According to DFT-HSE06, Be at the Al position in C11b Cr<sub>2</sub>Al (1 in 9) has an energy of substitution of 1.01 eV.
At the DFT-r2SCAN level, MgTa2O6 (Imm2) (remark: without LO-TO splitting) shows a maximum zone-center phonon frequency (no LO-TO splitting) of 939 1/cm.
According to r2SCAN+rVV10, La<sub>6</sub>AsTe<sub>3</sub>S<sub>2</sub> (C2/m) has a N(E<sub>F</sub>) with SOC of 0.40 per eV per atom.
According to DFT-HSE06, Cu<sub>2</sub>InAlSe<sub>2</sub>S<sub>2</sub> (C2) has a computed energy gap of 1.74 eV.
At the r2SCAN+U level, the (100) surface of BaCrF4 (I4/mcm) (ending in 2 F over BaCr) shows a displacement of surface fluorine atoms away from the middle of the slab of -0.18 angstrom.
According to DFT-HSE06, C13H15ClO7 (P1) has a computed E<sub>g</sub>^dir of 3.33 eV and a bandgap calculated with spin–orbit coupling (SOC) of 3.14 eV.
According to DFT-HSE06, MoMnAs (P-43m) has a density of states within about 0.4 eV of the Fermi energy of 0.192 states/eV per atom.
At the r2SCAN+rVV10 level, the TiO<sub>2</sub> (101) (I4<sub>1</sub>/amd)/trigonal Pr<sub>2</sub>O<sub>3</sub> (0001) interface shows a W<sub>sep</sub> of 1.73 J/m², a closest atomic contact across the interface of 1.83 angstrom and an interface dipole (ID) of 1.33 eV.
At the DFT-r2SCAN level, SrCa<sub>2</sub>Pd<sub>6</sub>Pt<sub>3</sub> (R-3m) shows a L* of 81, a color coordinate a* of 0.00, a CIELAB b* (+ yellow, − blue) of 5 and a CIELAB chroma of 5.
According to r2SCAN+rVV10, W<sub>2</sub>MoTe<sub>2</sub>S<sub>4</sub> (P-6m2) has a number of electrons in occupied 5p states per Te atom of 4.0, a centre of gravity of the occupied Te 5p states with respect to the top of the valence band of -3.65 eV, a number of electrons in occupied 3p states per S atom of 4.3 and a centre of gravity of the occupied S 3p states with respect to the top of the valence band of -4.93 eV.
According to DFT-r2SCAN, SmPS (Pnma) (at 600 K) has a lattice thermal conductivity of 3.0 W/mK, a lattice thermal conductivity without isotope scattering of 3.0 W/mK, a phonon thermal conductivity for a grain size of 100 nm of 2.4 W/mK, a thermal diffusivity α (lattice only) of 1.6 mm²/s, a heat capacity at constant volume (C<sub>v</sub>) of 1.91 MJ/(m³ K) and a heat-capacity-weighted anharmonic linewidth (% of frequency) of 2.1.
At the DFT-r2SCAN level, K<sub>2</sub>Au(IO<sub>3</sub>)<sub>5</sub> (Cmc2<sub>1</sub>) shows a zz component of the K electric-field-gradient tensor in its principal axis system of -1.43 ×10²¹ V/m², an asymmetry parameter of the electric field gradient at K of 0.53, an unsigned quadrupole coupling constant (QCC) of K of 2.08 MHz and a highest nuclear quadrupole resonance frequency of potassium of 1.09 MHz.
At the DFT-r2SCAN level, Ba<sub>2</sub>Zn<sub>2</sub>Ge (C2/m) shows a number of electrons in occupied 5p states per Ba atom of 6.0, a centre of gravity of the occupied Ba 5p states with respect to the Fermi energy of -13.97 eV, a number of electrons in occupied 3d states per Zn atom of 10, a centre of gravity of the occupied Zn 3d states with respect to the Fermi energy of -7.23 eV, a number of electrons in occupied 4s states per Ge atom of 1.8 and a centre of gravity of the occupied Ge 4s states with respect to the Fermi energy of -7.93 eV.
At the r2SCAN with spin–orbit coupling level, SrIn<sub>2</sub>P<sub>2</sub> (R-3m) (remark: The undoped crystal's own electrons and holes change the coefficient by 10 μV/K or more up to 10¹⁸ per cm³ at 900 K, and the second set's often at heavier doping and lower temperature too. Those values hang on the gap, and on giving electrons and holes the same relaxation time. r2SCAN usually makes a gap too narrow. HSE06 gives these bands a gap of 0.95 eV) shows an intrinsic Seebeck coefficient at 600 K of -107 μV K⁻¹ and an intrinsic Seebeck coefficient at 900 K of -26 μV K⁻¹.
At the GFN1-xTB (tight binding) level, wurtzite GaAs (P63mc) (+6.75% shear strain between [0001] and [11-20]) (remark: without LO-TO splitting) shows a maximum zone-center phonon frequency (no LO-TO splitting) of 218 1/cm. Measurements on GaAs (P63mc) find a highest zone-centre phonon of 267 cm⁻¹ (nanostructure, Raman scattering at room temperature).
At the DFT-r2SCAN level, Ti2Ta5Mn (Pn-3m) shows a maximum atomic magnetic moment μ<sub>max</sub> of 3.45 μ_B, a saturation magnetic polarisation J<sub>s</sub> of 0.00 T, an abs(P(E<sub>F</sub>)) of 0.00 % and a lowest energy among non-FM spin configurations, referenced to FM of -150 meV per magnetic atom.